formula; space group; case; theory; theoretical band gap [eV]; observed
Zr5Ag; P4/mmm; (101) surface, 12.2 Å film; HSE06; 0.00; -
rutile GeO2; -; +5.4% shear deformation between [001] and [100]; GLLB-SC; 3.64; unstrained GeO2 (rutile, P42/mnm): band gap = 4.6 eV
BaCaSbH; P63mc; -; evGW0@PBEsol; 2.62; -
In4NSb3; Pmm2; -; r2SCAN+SOC; 0.00; -
Au2GaSn2; Cmc21; -; v2-sregTM; 0.00; -
LaYSbBi; R3m; uniaxially strained by -2% along [11-20]; HSE06; 0.00; -
3R-TaSe2; R3m; 2 GPa; HISS; 0.00; TaSe2 (R3m) at ambient pressure: band gap = 0 eV (a metal, no gap)
Ca2Pd5Zn2Ga; P4/mbm; -; r2SCAN; 0.00; -
Mg2Ga2Sn; P4/mbm; -; r2SCAN; 0.00; -
C6H10Br2HgN2S4; P-1; -; SCAN+rVV10; 3.17; -
Cs2LiCrBr6; P-3m1; (11-20) surface, 11.2 Å film; HSE06; 2.50; -
ScSiGeTaO8; I-4m2; -; B3LYP; 5.76; -
ScTaS4; P2/m; +1.6% biaxial strain in the (100) plane; HISS+SOC; 1.25; -
NaAsO3NH3; P63; -; r2SCAN; 4.70; -
ZrSe3; Cmcm; using the TiSe3 cell parameters; r2SCAN+D3(BJ); 0.00; unstrained ZrSe3 (ZrSe3 type, P21/m): optical gap = 1.2 eV (optical absorption)
TiSnO4; Cmm2; -; HSE06; 3.61; -
scheelite-type CaMoO4; -; -; MS-PBEl; 3.69; band gap = 3.79 eV (tetragonal scheelite, powder, UV-vis diffuse reflectance)
YNiSb; F-43m; -; r2SCANh; 0.68; -
MnSbO4; Pnc2; -; r2SCAN+U; 0.32; -
YWO4Br; C2/m; -; HSE06; 3.34; -
PMCA Cu2ZnSnS4; -; -; TASK; 0.40; -
Rb2S; Fm-3m; on the lattice of K2S; r2SCAN; 2.66; -
SrGeAs2; C2/c; -; r2SCAN+rVV10; 0.78; -
GaSCl; Pmn21; -; HSE06+D3; 4.44; -